Computed values

Compound & Space group & System & Method & Remark & Volume [Å³ per atom] & expt. \\
\hline
tetragonal Cs$_{2}$K$_{2}$Mg$_{4}$SbAs$_{3}$ & I4mm & - & r²SCANh & - & 30.8 & - \\
orthorhombic C$_{6}$H$_{4}$N$_{2}$S$_{2}$ & P2$_{1}$2$_{1}$2$_{1}$ & - & r²SCAN+rVV10 & - & 12.0 & volume 12.85 Å³/atom (293 K, diffraction) \\
L21 Fe$_{2}$TiAl & - & - & r2SCAN meta-GGA & - & 12.1 & - \\
ThGeS & I4/mmm & - & r2SCAN meta-GGA & - & 22.5 & volume 22.18 Å³/atom (diffraction) \\
rhombohedral As$_{3}$Se$_{2}$ & R$\bar{3}$m & - & vdW-DF-cx & - & 21.5 & - \\
Co2Pt2CuAl & P4mm & - & EAM (force field) & doubtful: it relaxed to a cell whose proportions differ from the given one's by over 8% & 13.2 & - \\
PtTe & P42/mmc & - & r2SCAN meta-GGA & - & 26.6 & PtTe (P63/mmc): volume 19.93 Å³/atom (diffraction) \\
tetragonal Ba$_{2}$YNbO$_{6}$ & I4/m & - & r2SCAN meta-GGA & - & 15.1 & Ba2YNbO6 (Fm-3m): volume 14.99 Å³/atom (diffraction) \\
cristobalite-type AlPO$_{4}$ & I$\bar{4}$ & - & DFT-LDA & - & 13.6 & AlPO4 (P3121): volume 12.86 Å³/atom (diffraction) \\
rhombohedral CuGePSe & R3m & - & r2SCAN meta-GGA & - & 20.3 & - \\
TaNbCTe2 & P3m1 & - & r²SCAN+rVV10 & - & 19.8 & - \\
hexagonal BaCuP & P6$_{3}$/mmc & - & HSE06 hybrid DFT & - & 23.6 & - \\
monoclinic Ba$_{3}$Zn$_{3}$Bi$_{4}$ & P2$_{1}$/m & - & r2SCAN meta-GGA & - & 34.7 & - \\
hexagonal TiFeP & P$\bar{6}$2m & - & r2SCAN meta-GGA & - & 12.5 & - \\
trigonal Tl$_{2}$MoO$_{4}$ & - & - & r2SCAN meta-GGA & - & 19.8 & volume 19.68 Å³/atom (350 K, diffraction) \\
A15 V$_{3}$Ir & - & (110) plane strained biaxially by -2.4% & r2SCAN meta-GGA & - & 13.1 & unstrained V3Ir (Pm-3n): volume 13.70 Å³/atom (diffraction) \\
wurtzite AlSb & - & - & DFT-LDA & - & 28.4 & AlSb (F-43m): volume 28.86 Å³/atom (diffraction) \\
Ag3AsO4 & P-43n & - & r2SCAN meta-GGA & - & 14.5 & volume 14.31 Å³/atom (diffraction) \\
orthorhombic Zr$_{2}$TiV$_{6}$Mn$_{3}$ & Immm & - & r2SCAN meta-GGA & - & 14.2 & - \\
rhombohedral BiSbAs$_{2}$ & R3m & [1$\bar{1}$00] axis strained uniaxially by -1% & optPBE-vdW & - & 29.9 & - \\
monoclinic La$_{4}$P$_{2}$SeCl & P2/m & - & r²SCAN+rVV10 & - & 27.4 & - \\
Bi2O2Se & I4/mmm & -1.5% uniaxial strain along [100] & r²SCAN0 & - & 18.1 & unstrained Bi2O2Se (I4/mmm): volume 18.49 Å³/atom (diffraction) \\
TiW2NiSi4 & Pm & +2.4% uniaxial strain along [010] & DFT (PBEsol) & - & 13.6 & - \\
cubic KTaF$_{6}$ & Fm$\bar{3}$m & - & r2SCAN meta-GGA & - & 23.6 & - \\
YCl3 & C2/m & - & r²SCAN+rVV10 & - & 30.0 & volume 31.05 Å³/atom (diffraction) \\
monoclinic Ca$_{4}$ZnCuO$_{6}$ & C2/m & - & r2SCAN meta-GGA & - & 12.6 & - \\
monoclinic Hf$_{3}$ZrNi$_{4}$Ga$_{2}$Sb$_{2}$ & C2 & [001] axis strained uniaxially by -1.2% & DFT (PBEsol) & - & 17.3 & - \\
orthorhombic BaAu$_{2}$Zn & Pnma & - & r2SCAN meta-GGA & - & 23.8 & - \\
tetragonal TiIr$_{2}$Zn & P4/mmm & - & r²SCAN+SOC & - & 14.1 & - \\
monoclinic BaSr$_{7}$Cu$_{4}$Co$_{4}$O$_{24}$ & Cm & - & r²SCAN+U & - & 11.4 & - \\
Sr2CuF6 & Cmce & - & PET-OMat-S (machine-learned potential) & - & 15.5 & volume 14.88 Å³/atom (diffraction) \\
Ba2SrGe2 & Pnma & - & r2SCAN meta-GGA & - & 33.2 & - \\